Computed values

- NaZnAs (P4/nmm): PET-OMAD-S (machine-learned potential) bulk modulus 40 GPa
- AgVS3 (R3c, no. 161): PBEsol (remark: doubtful) Hill shear modulus 21.28 GPa, E_Hill 58.40 GPa, elastic constant C11 139.4 GPa, elastic constant C12 72.78 GPa, elastic constant C13 58.04 GPa, elastic constant C33 75.26 GPa
- lead tetrafluoride (PbF4) (I4/mmm, no. 139), ultrathin sheet, 2-layer-thick film: r2SCAN+D3(BJ) cleavage energy E_cl 0.4 J m⁻²
- rutile CrO2 (P42/mnm): r2SCAN+U formation enthalpy -2.1 eV atom⁻¹; vs expt.: formation enthalpy = -598 kJ/mol (298 K)
- ordered InGa0.5Al0.5O3 (P-6m2, no. 187), P = 8 GPa: r2SCAN m_h* (harmonic average over directions) 1.911 m0
- NbVRuC (P-6m2, no. 187): PBEsol bulk modulus 263 GPa
- HfWTiC3 (P3m1, no. 156): revPBE N(E) within ~0.2 eV of E_F 0.257 states/eV per atom
- Pt6S5Br2 (Amm2, no. 38): HSE06+D3 magnetization M 0.0 μB/atom
- trigonal magnesium antimonide, under uniaxial strain of -1% in the [11-20] direction: PET-MAD-S 1.6+D3(BJ) (machine-learned potential) volume 25 Å³ per atom; vs expt.: unstrained Mg3Sb2 (P-3m1): volume = 26.18 Å³/atom (diffraction)
- magnesium tin nitride (MgSnN2) (Pna21, no. 33): r2SCAN, averaged at 300 K direction-averaged hole mass 1.12 m0
- Li2SeO4·H2O (P1, no. 1): r2SCAN, of the electrons alone, at long wavelengths refr. index 1.541, double refraction 0.032
- HfPt2 (I4/mmm, no. 139): r2SCAN volume 17 Å³ per atom
- NiAs-type scandium monotelluride (P63/mmc, no. 194): SevenNet-0 (machine-learned potential) bulk modulus 64 GPa
- cubic rubidium hexafluorogermanate (Fm-3m, no. 225): PBEsol (remark: without LO-TO splitting) highest Γ-point phonon frequency 576 cm-1
- dicalcium nitride (Ca2N) (R-3m, no. 166), (0001)-plane biaxial strain: -0.75%: PBEsol basal-plane resistivity scaling figure of merit (ρ_0λ) 21.79 10⁻¹⁶ Ω m², c-axis resistivity–mean free path product 244.3 10⁻¹⁶ Ω m², strain-induced change in total energy 1.091 meV atom⁻¹, avg. in-plane stress (+ = tension) -1.028 GPa
- CePt5P (P4/mmm, no. 123): r2SCAN density 16.14 g/cm^3, cohesive energy (E_coh) 5.87 eV atom⁻¹, total density of states (TDOS) at E_F 0.79 per eV per atom
- KTiSe2 (R-3m), double counting: fixed, kelvin: 600: PBEsol+DMFT at 600 K with a fixed double counting, paramagnetic paramagnetic DMFT band gap 0.0 eV, DMFT mass enhancement 1.9, γ_DMFT per f.u. 23.8 mJ/(mol K²), largest PM-state long-lived site magnetic moment along one axis calculated with DMFT 0.7 Bohr magnetons, largest instantaneous local magnetic moment along one axis from DMFT 1.58 Bohr magnetons
- CoNi4Si (Amm2, no. 38): r2SCAN volume 11 Å³ per atom
- NiRhOF7 (C2/m, no. 12): r2SCAN+U (remark: the magnetic order is undecided) maximum atomic magnetic moment μ_max 1.76 Bohr magnetons, modulus of the electron spin polarization P(E_F) 16 %
- ordered Cs0.5Li0.5Br0.5Cl0.5 (P4/nmm, no. 129): PBEsol, at 300 K with vibrations vibrationally corrected PBEsol equilibrium volume at room temperature 31.03 Å³ per atom
- orthorhombic SZO (Pnma, no. 62), under uniaxial strain of -3% in the [010] direction: PET-OMat-S+D3(BJ) (machine-learned potential) strain-induced change in total energy 9.455 meV atom⁻¹, uniaxial stress (tension positive) -7.463 GPa
- Ti2Sb(001) surface (I4/mmm, no. 139), 14.8 Å thick film: PBE theoretical bandgap energy 0.0 eV
- Na2RuONCl5 (Pmn21, no. 31): r2SCAN+rVV10 shear modulus G 5.8 GPa, Young's modulus 15.9 GPa
- MgBeTe2 (Pna21, no. 33): r2SCAN with spin-orbit coupling r²SCAN conduction-band-edge Rashba constant 0.12 eV Å, fraction of the CBM spin texture along a single axis (r2SCAN) 100 %, r2SCAN overall share of conduction-band-edge spins along a single axis 100 %, r2SCAN VBM valley splitting 0.000 meV